First-principles data

| crystal | symmetry | case | method | remark | result | experimental value |
|---|---|---|---|---|---|---|
| ordered LiMg0.75Zn0.25As | P-43m, no. 215 | - | PBEsol | doubtful | static dielectric constant 14.2 | - |
| PbHgF6 | R-3, no. 148 | - | r²SCAN | - | highest vibration at Γ, without the longitudinal shift 520 cm⁻¹; frequency of the strongest Raman line 520 cm⁻¹; scattering efficiency of the strongest Raman line above 50 cm⁻¹ 875.2 10⁻⁹ per cm and steradian; scattering efficiency of all the Raman lines above 50 cm⁻¹, longitudinal ones aside 1188.2 10⁻⁹ per cm and steradian; share of the strongest Raman line in the area of all above 50 cm⁻¹, longitudinal ones aside 74 % | - |
| Si2N2Te | Cmc21, no. 36 | - | r²SCAN | - | volume 16.3 Å³/atom | - |
| TaWN2 | Pmm2, no. 25 | - | PBEsol | - | volume 10.4 Å³/atom | - |
| RuCuAl2 | P4/mmm, no. 123 | - | PBEsol | - | elastic Debye temperature 509.1 K | - |
| silicon dioxide | P6222, no. 180 | - | PBE0 | - | calculated band gap 8.09 eV | SiO2 (amorphous, fused silica): band gap = 9.0 eV (298 K) |
| BaLu2ZnO5 | Imm2, no. 44 | - | HSE06 | - | calculated least direct gap 4.57 eV | - |
| NaSbSe2 | Fd-3m, no. 227 | - | HSE06 | - | calculated least direct gap 1.69 eV | NaSbSe2 (Fm-3m): band gap = 1.3 eV (298 K, approximate) |
| ordered Hf0.5Ti0.5N | P-3m1, no. 164 | - | PBE | - | volume 11.1 Å³/atom | - |
| fluorite-type AuGa2 | - | +1.5% (001) biaxial strain | PBEsol | - | resistivity times mean free path, ρλ (in the basal plane) 9.805 10⁻¹⁶ Ω m²; resistivity times mean free path, ρλ (along c) 10.99 10⁻¹⁶ Ω m²; mean in-plane stress, positive in tension 1.338 GPa | - |
| BN | Fmm2 | - | r2SCAN+rVV10 | without LO-TO splitting | highest zone-center phonon frequency 1364 cm-1 | BN (hexagonal, AA' stacking, P63/mmc): highest zone-centre phonon = 1367 cm⁻¹ (infrared spectroscopy) |
| MnCoCuAl | P4mm, no. 99 | - | PBE | not the ground state | net magnetic moment 1.13 μB/atom | - |
| sodium bismuth sulfide | R-3m, no. 166 | (11-20) slab, film thickness 4.0 Å | PBEsol | - | mean distance to the nearest neighbour 2.569 Å; distance between the film's outermost nuclei 1.660 Å; shortest distance between two atoms 2.517 Å | - |
| sulvanite-type copper tantalum sulfide | P-43m, no. 215 | - | r2SCAN+rVV10 | - | density 5.13 g/cm³; energy above competing phases -39 meV/atom; cohesive energy 4.83 eV/atom | - |
| RuAgCu2 | P3m1 | - | PBEsol | - | elastic constant C13 109.2 GPa; elastic constant C33 284.2 GPa; elastic constant C44 46.57 GPa; Drude plasma energy (mean over directions) 6.263 eV; Drude plasma energy (in the basal plane) 6.773 eV; Drude plasma energy (along c) 5.094 eV | - |
| Hf4Pt5Sn6 | I-4, no. 82 | - | PBE | - | density 12.08 g/cm³; energy above competing phases 47 meV/atom; cohesive energy 5.63 eV/atom; states at Fermi level 0.17 per eV per atom | - |
| GdAu2Si2 | I4/mmm, no. 139 | - | PBE | - | shear modulus 46.3 GPa; Young's modulus 122 GPa | - |
| LuSBr | Pmmn | - | r2SCAN+rVV10 | - | density 5.77 g/cm³; energy above competing phases -16 meV/atom; cohesive energy 5.28 eV/atom | density = 5.67 g/cm³ (FeOCl type, X-ray density) |
| Ru2Rh5Sn | P4/mmm, no. 123 | - | r²SCAN | - | volume 14.4 Å³/atom | - |
| ScAuGe | P63mc | - | PBEsol | doubtful | resistivity from phonons at 300 K (in the basal plane) 41.80 μΩ cm; resistivity from phonons at 300 K (along c) 121.5 μΩ cm; electron-phonon coupling constant λ 0.282; electrons' mean free path at 300 K 48.29 nm | resistivity = 60 μΩ cm (polycrystal, 300 K) |
| Pt3Rh/Pt(111) under −1% strain | - | - | PBE | - | d-band centre -2.30 eV; lowest exchange energy with the second layer -0.33 eV; height of OH above the scaling line 0.20 eV; overpotential of oxygen reduction 0.990 V; overpotential of hydrogen evolution 0.34 V | - |
| NiTcO3 | P-1, no. 2 | - | r2SCAN+U | - | largest atomic moment 1.65 μB; magnetisation 0.00 T; lead of parallel spins over the best other order -95.7 meV per magnetic atom | - |
| B3Sb2As | Imm2, no. 44 | +1.5% (001) biaxial strain | PBEsol | doubtful | static dielectric constant 11.7 | - |
| CaMg2As2 | P-3m1, no. 164 | +0.75% (0001) biaxial strain | PBEsol | - | volume 23.2 Å³/atom | unstrained CaMg2As2 (P-3m1): volume = 23.26 Å³/atom (diffraction) |
| As2O3 | Cc | gap: G0W0 | the Bethe-Salpeter equation (on r2SCAN's bands, from G0W0's gap) | - | calculated photon energy of the first bright exciton (counted from G0W0's gap) 5.42 eV | - |
| LiPaO3 | R-3 | - | r²SCAN | - | volume 14.0 Å³/atom | - |
| Sm2MgCoO6 | P21/c, no. 14 | - | r2SCAN+U | 4f moments left out | net magnetic moment 0.00 μB/atom | - |
| phosphane | P213, no. 198 | - | r2SCAN+D4 | - | net magnetic moment 0.00 μB/atom | - |
| TlGe2SbSe6 | P1, no. 1 | - | HSE06 | - | calculated band gap 1.79 eV | - |
| Pt13Cu2Zn5 | P4/mmm, no. 123 | - | r²SCAN | - | formation energy -0.36 eV/atom | - |
| SrAlSiH | P3m1, no. 156 | -0.75% (0001) biaxial strain | r²SCAN | - | energy relative to the unstrained cell 1.251 meV/atom; mean in-plane stress, positive in tension -1.362 GPa | - |
| YIr2BeB | F222, no. 22 | - | PBE | - | shear modulus 41.4 GPa; Young's modulus 114 GPa | - |